HSE06 predicts that the (100) facet of AlIn2N3 (space group I-4m2) (t_film = 10.1 Å) has a calculated electronic band gap of 1.6 eV.

r²SCAN+rVV10 predicts that Zr2CO6 (space group P-1) has a formation energy per atom of -2.9 eV atom⁻¹.

r²SCAN0 gives Li3AlF6 (space group P21/c) a formation energy per atom of -3.6 eV atom⁻¹. In the lab, Li3AlF6 (C2/c) shows a formation enthalpy of -3384 kJ/mol (298 K, NIST-JANAF thermochemical tables).

r2SCAN predicts that Ga3RhSc3Ge2 (space group P-62m) has a Sc-3d N(E_F) per eV per Sc atom of 0.49, a Rh-4d N(E_F) per eV per Rh atom of 0.19, a Ga-4s N(E_F) per eV per Ga atom of 0.009, a Ga-4p N(E_F) per eV per Ga atom of 0.12, a Ge-4s N(E_F) per eV per Ge atom of 0.011 and a Ge-4p N(E_F) per eV per Ge atom of 0.058.